First-principles data

Crystal  Space group  Theory  Remark  Result  measured
sodium cobalt diphosphate (Na2CoP2O7)  C2/c  DFT-r2SCAN  -  largest atomic moment 2.61 μB; magnetisation 0.00 T; lead of parallel spins over the best other order -2 meV per magnetic atom  -
FeNi2SbO6  R3  r²SCAN+U  -  largest atomic moment 3.97 μB  -
In3ZnTi5  P63/mcm  DFT-PBE  -  largest atomic moment 0.40 μB; magnetisation 0.00 T; size of the spin polarisation at Fermi level 0.0 %; lead of parallel spins over the best other order -4 meV per magnetic atom  -
BaNiCrS3  Cmcm  DFT-r2SCAN  -  largest atomic moment 3.05 μB; magnetisation 0.19 T; size of the spin polarisation at Fermi level 100 %; lead of parallel spins over the best other order 66 meV per magnetic atom  -
GaFeCs2S4  C2  r²SCAN+rVV10  -  largest atomic moment 3.60 μB; magnetisation 0.00 T; lead of parallel spins over the best other order -28 meV per magnetic atom  -
VKBr3  R-3c  r²SCAN+U+rVV10  -  largest atomic moment 2.59 μB; magnetisation 0.00 T; lead of parallel spins over the best other order -15 meV per magnetic atom  -
MoMnCl6  P1  r²SCAN+U  the magnetic order is undecided  largest atomic moment 4.47 μB; magnetisation 0.39 T; lead of parallel spins over the best other order 1 meV per magnetic atom  -
CoNiPt2  P4/mmm  DFT-r2SCAN  -  largest atomic moment 2.22 μB; magnetisation 0.83 T; size of the spin polarisation at Fermi level 59 %; lead of parallel spins over the best other order 49 meV per magnetic atom  -
FeNi2OF5  Pca21  r²SCAN+U  -  largest atomic moment 3.85 μB  -
trititanium pentaoxide (Ti3O5)  Immm  r²SCAN+rVV10  -  largest atomic moment 0.36 μB; magnetisation 0.00 T; size of the spin polarisation at Fermi level 0.0 %; lead of parallel spins over the best other order -12.1 meV per magnetic atom  -
Ti2CuBe3  R-3m  DFT-PBE  -  largest atomic moment 0.77 μB; magnetisation 0.36 T; size of the spin polarisation at Fermi level 16 %; lead of parallel spins over the best other order 35 meV per magnetic atom  TiBe1.5Cu0.5 (alloy, Fd-3m): saturation moment per atom 0.08 μB (from spontaneous magnetization)
MnMgO3  R3c  DFT-r2SCAN  -  largest atomic moment 2.50 μB; magnetisation 0.74 T; lead of parallel spins over the best other order 1 meV per magnetic atom  MnMgO3 (R-3): ordered moment 2.527 μB (for Mn, 3 K, powder neutron diffraction)
Mn2Mg5LiSe8  I-4m2  DFT-r2SCAN  -  largest atomic moment 4.14 μB; magnetisation 0.26 T; size of the spin polarisation at Fermi level 100 %; lead of parallel spins over the best other order 11.4 meV per magnetic atom  -
Ni2AgLiF6  Immm  DFT-r2SCAN  -  largest atomic moment 1.69 μB; magnetisation 0.00 T; lead of parallel spins over the best other order -61 meV per magnetic atom  -
BaFe2As2  I4/mmm  r²SCAN+rVV10  -  largest atomic moment 2.88 μB; magnetisation 0.00 T; lead of parallel spins over the best other order -271 meV per magnetic atom  ordered moment 0.87 μB (for Fe)
Fe4NiZnO8  R3m  DFT-r2SCAN  -  largest atomic moment 3.87 μB; magnetisation 0.95 T; lead of parallel spins over the best other order -183 meV per magnetic atom  Ni0.5Zn0.5Fe2O4 (alloy, spinel, Fd-3m): saturation magnetisation 0.4946 T (ceramic, at 10 kOe, 1.11% porosity, vibrating sample magnetometer)
Co4Cu3NaO12  Im-3  DFT-r2SCAN  -  largest atomic moment 0.30 μB; magnetisation 0.13 T; size of the spin polarisation at Fermi level 100 %; lead of parallel spins over the best other order 30 meV per magnetic atom  -
TaOs  P4/mmm  DFT-r2SCAN  the magnetic order is undecided  largest atomic moment 0.18 μB; magnetisation 0.07 T; size of the spin polarisation at Fermi level 24 %; lead of parallel spins over the best other order 1.1 meV per magnetic atom  -
CoLiNaS2  P3m1  r²SCAN+rVV10  -  largest atomic moment 2.32 μB; magnetisation 0.00 T; lead of parallel spins over the best other order -61 meV per magnetic atom  -
Ni2Mn3V3O12  P1  r²SCAN+rVV10  -  largest atomic moment 3.30 μB; magnetisation 0.00 T; lead of parallel spins over the best other order -27 meV per magnetic atom  -
Fe2TcGa  Fm-3m  DFT-r2SCAN  -  largest atomic moment 2.75 μB; magnetisation 0.00 T; size of the spin polarisation at Fermi level 0.0 %; lead of parallel spins over the best other order -213 meV per magnetic atom  -
Ni5Te2O12  R-3  r²SCAN+U  -  largest atomic moment 1.70 μB; magnetisation 0.00 T; lead of parallel spins over the best other order -8 meV per magnetic atom  -
TcLi2Cl6  R-3  r²SCAN+rVV10  -  largest atomic moment 2.07 μB; magnetisation 0.00 T; lead of parallel spins over the best other order -6 meV per magnetic atom  -
Cr2AlSeCl5  Cm  r²SCAN+rVV10  -  largest atomic moment 3.40 μB; magnetisation 0.44 T; lead of parallel spins over the best other order 2 meV per magnetic atom  -
WMnLiCl6  P312  r²SCAN+U  -  largest atomic moment 4.52 μB; magnetisation 0.12 T; lead of parallel spins over the best other order -27 meV per magnetic atom  -
dicobalt trioxide (Co2O3)  C2/m  r²SCAN+U+rVV10  -  largest atomic moment 2.71 μB; magnetisation 0.00 T; lead of parallel spins over the best other order -135 meV per magnetic atom  -
Zr4Fe6Ge7  Im-3m  DFT-PBEsol  the magnetic order is undecided  largest atomic moment 0.80 μB; magnetisation 0.08 T; size of the spin polarisation at Fermi level 26 %; lead of parallel spins over the best other order -2 meV per magnetic atom  -
alpha-sodium ferrite  R-3m  r²SCAN+U  -  largest atomic moment 4.03 μB; magnetisation 0.00 T; lead of parallel spins over the best other order -1 meV per magnetic atom  saturation moment per atom 1.25 μB (in a saturating field, pulsed-field magnetization to 25 T); NaFeO2 (β, Pna21): ordered moment 4.2 μB (for Fe, 290 K)
FeY7Ge  Immm  DFT-PBE  -  largest atomic moment 1.31 μB; magnetisation 0.04 T; size of the spin polarisation at Fermi level 6 %; lead of parallel spins over the best other order 1 meV per magnetic atom  -
cubic Laves phase Co2Sc  -  DFT-PBE  -  largest atomic moment 1.13 μB; magnetisation 0.51 T; size of the spin polarisation at Fermi level 52 %; lead of parallel spins over the best other order 20 meV per magnetic atom  -
Mn6Pt9Ga4  C2/m  DFT-r2SCAN  -  largest atomic moment 4.02 μB; lead of parallel spins over the best other order -131 meV per magnetic atom  -
KNiO2  Pmmn  r²SCAN+U  -  largest atomic moment 1.78 μB; magnetisation 0.00 T; lead of parallel spins over the best other order -129 meV per magnetic atom  -